DFT results

| compound | symmetry | case | method | remark | result | experiment |
|---|---|---|---|---|---|---|
| AlCo6Sn5 | Cmmm | biaxially strained by +1.2% in the (010) plane | PBEsol+DMFT | - | electronic heat capacity coefficient γ 69.77 mJ/(mol K²) | - |
| Si2Ta | P6222 | - | a learned potential, quasi-harmonic to first order, at constant pressure, on a structure that the potential relaxed and DFT didn't | - | heat capacity at constant pressure at 300 K by a learned potential 66.0 J/(mol K) | heat capacity 65.34 J/(mol K) (298.15 K) |
| BP2Rb3 | C2/c | - | r2SCAN+rVV10 | - | vibrational entropy (50 K) 49.8 J/(mol K); vibrational entropy (100 K) 111.6 J/(mol K); vibrational entropy (200 K) 191.4 J/(mol K); vibrational entropy (298 K) 243.0 J/(mol K); vibrational entropy (600 K) 340.2 J/(mol K); vibrational entropy (1000 K) 414.6 J/(mol K) | - |
| Ni2CuTe4S2 | Cm | - | PBEsol+DMFT | - | electronic heat capacity coefficient γ 12.438 mJ/(mol K²) | - |
| FeGe3Sr | I4mm | - | DFT-r2SCAN | - | energy above hull 142 meV/atom; cohesive energy 3.84 eV/atom; states at Fermi level 0.34 per eV per atom; unenhanced Sommerfeld coefficient 4.05 mJ/(mol K²); density 6.02 g/cm³ | - |
| AlCuRu | Cmmm | - | DFT-r2SCAN | - | energy above hull 90 meV/atom; cohesive energy 4.98 eV/atom; states at Fermi level 0.42 per eV per atom; unenhanced Sommerfeld coefficient 3.00 mJ/(mol K²); density 8.26 g/cm³ | - |
| BaO17Si5Y4 | P21/m | - | first-order quasi-harmonic phonons in HSE06 (with r2SCAN's k-mesh correction) | - | mean linear thermal expansion at 300 K by HSE06 3.0 10⁻⁶/K; mean linear thermal expansion from 300 to 1000 K by HSE06 4.2 10⁻⁶/K; mean Grüneisen parameter at 300 K by HSE06 0.48; thermal pressure coefficient at 300 K by HSE06 1.03 MPa/K; Reuss bulk modulus at 300 K by HSE06 111.8 GPa; heat capacity at constant pressure at 300 K by HSE06 464 J/(mol K) | - |
| CuH9Li3Pd2 | P-3m1 | temperature: 10 | self-consistent phonons (a learned potential corrected by r2SCAN, on DFT's structure as the potential relaxed it when warm) | - | vibrational entropy at 10 K by SCPH in a potential corrected to r2SCAN 0 J/(mol K); temperature from which it is stable by SCPH in a potential corrected to r2SCAN 0.0 K | - |
| Be2Co3V | P-3m1 | - | r2SCAN+DMFT at 600 K with a fixed double counting | - | magnetic ions' share of the states at the poorer edge of the gap by DMFT, taken as 0 if there is no gap or a wide band sets it 0.00 %; electronic heat capacity coefficient by DMFT 3.6 mJ/(mol K²) | - |
| Ni3Ga7 with Cu on 2 of 6 Ni sites and Bi on 7 of 14 Ga sites | - | - | DFT-r2SCAN | it fails the test of stability | volume change on forming from the elements -6.35 %; heat of formation 0.00958 eV/atom; energy above competing phases 0.24 eV/atom | - |
| Fe4PdSc5 | P4/mmm | - | PBEsol+DMFT | - | electronic heat capacity coefficient γ 108.7 mJ/(mol K²) | - |
| Ca2NiLi3Ga4 | P-4m2 | - | PBEsol+DMFT | - | electronic heat capacity coefficient γ 14.54 mJ/(mol K²) | - |
| V2Mn3Al | P-3m1 | double counting: fixed, bands: pbesol, kelvin: 600 | PBEsol+DMFT at 600 K with a fixed double counting | - | magnetic ions' share of the states at the poorer edge of the gap by DMFT, taken as 0 if there is no gap or a wide band sets it 0.00 %; electronic heat capacity coefficient by DMFT 29.4 mJ/(mol K²) | - |
| Ni2SnTe2 | - | two-dimensional (2D) nanosheet, two monolayers stacked with a 180° twist, tellurium above nickel | PBEsol+DMFT | - | electronic heat capacity coefficient γ 7.360 mJ/(mol K²) | - |
| Al3Y2 | Cmce | - | DFT-r2SCAN | - | energy above hull 59 meV/atom; cohesive energy 4.28 eV/atom; states at Fermi level 0.70 per eV per atom; unenhanced Sommerfeld coefficient 8.25 mJ/(mol K²); density 3.78 g/cm³ | - |
| AgAlCu2 | P-6m2 | - | PET-OMAD-S (machine-learned potential) | - | entropy at 298.15 K 136.64 J/(mol K) | - |
| Rh2AlGa | Fm-3m | 1 + 1 superlattice | PBEsol+DMFT | - | electronic heat capacity coefficient γ 3.004 mJ/(mol K²) | - |
| CaLaNi2Si4 | Amm2 | - | DFT-r2SCAN | - | energy above hull 9 meV/atom; cohesive energy 4.96 eV/atom; states at Fermi level 0.39 per eV per atom; unenhanced Sommerfeld coefficient 7.36 mJ/(mol K²); density 4.88 g/cm³ | - |
| TiIr6Al5 | Immm | - | DFT-r2SCAN | - | energy above hull 21 meV/atom; cohesive energy 6.48 eV/atom; states at Fermi level 0.25 per eV per atom; unenhanced Sommerfeld coefficient 7.0 mJ/(mol K²); density 13.48 g/cm³; formation energy with spin-orbit coupling -1.003 eV/atom | - |
| half-Heusler GePtTi | F-43m | - | r2SCAN, harmonic, at constant volume | - | harmonic heat capacity at 298 K by r2SCAN 69.3 J/(mol K) | - |
| hcp Co | P63/mmc | -1% uniaxial strain along [1-100] | PBEsol+DMFT | - | electronic heat capacity coefficient γ 12.58 mJ/(mol K²) | unstrained Co (hex, P63/mmc): Sommerfeld coefficient 4.7 mJ/(mol K²) |
| AlB2-type B2Nb | P6/mmm | - | PBEsol+DMFT | - | electronic heat capacity coefficient γ 2.616 mJ/(mol K²) | Sommerfeld coefficient 2.22 mJ/(mol K²) (roughly, below 10 K, by relaxation calorimetry, on a polycrystal) |
| CoHfSi2Ta | I-4m2 | - | PBEsol+DMFT | - | electronic heat capacity coefficient γ 24.865 mJ/(mol K²) | - |
| Mg14SbSi | P-6m2 | - | DFT-r2SCAN | - | energy above hull 112 meV/atom; cohesive energy 1.95 eV/atom; states at Fermi level 0.37 per eV per atom; unenhanced Sommerfeld coefficient 13.9 mJ/(mol K²); density 2.34 g/cm³; formation energy with spin-orbit coupling -0.007 eV/atom | - |
| AlRuZn2 | Immm | - | DFT-r2SCAN | - | energy above hull 56 meV/atom; cohesive energy 3.57 eV/atom; states at Fermi level 0.15 per eV per atom; unenhanced Sommerfeld coefficient 1.44 mJ/(mol K²); density 7.96 g/cm³ | - |
| Au5La4Pd3 | Pm | - | DFT-r2SCAN | - | energy above hull 15 meV/atom; cohesive energy 4.64 eV/atom; states at Fermi level 0.49 per eV per atom; unenhanced Sommerfeld coefficient 13.9 mJ/(mol K²); density 11.23 g/cm³; formation energy with spin-orbit coupling -0.882 eV/atom | - |
| Co2CrMn | I4/mmm | - | DFT-r2SCAN | - | energy above hull 152 meV/atom; cohesive energy 4.00 eV/atom; states at Fermi level 0.74 per eV per atom; unenhanced Sommerfeld coefficient 6.96 mJ/(mol K²); density 7.76 g/cm³ | - |
| Al8Fe4Hf | I4/mmm | - | DFT-r2SCAN | - | vibrational entropy (50 K) 14 J/(mol K); vibrational entropy (100 K) 66 J/(mol K); vibrational entropy (200 K) 196 J/(mol K); vibrational entropy (298 K) 302 J/(mol K); vibrational entropy (600 K) 512 J/(mol K); vibrational entropy (1000 K) 673 J/(mol K) | - |
| In2La6Ru | P-62m | - | DFT-r2SCAN | - | energy above hull 57 meV/atom; cohesive energy 4.26 eV/atom; states at Fermi level 1.15 per eV per atom; unenhanced Sommerfeld coefficient 24.30 mJ/(mol K²); density 6.74 g/cm³ | - |
| AlCeCo | C2/m | - | DFT-r2SCAN | - | energy above hull 0.0 meV/atom; cohesive energy 4.56 eV/atom; states at Fermi level 0.71 per eV per atom; unenhanced Sommerfeld coefficient 4.98 mJ/(mol K²); density 6.79 g/cm³ | - |
| FeMnNiPd | P3m1 | - | PBEsol+DMFT | - | electronic heat capacity coefficient γ 23.508 mJ/(mol K²) | - |
| AgAuIn4 | P4/mmm | - | DFT-PBEsol | - | mean linear thermal expansion coefficient at 300 K 20.34 10⁻⁶/K; mean Grüneisen parameter at 300 K 2.113; heat capacity at constant pressure at 300 K 154.02 J/(mol K); entropy at 298.15 K 281.28 J/(mol K) | - |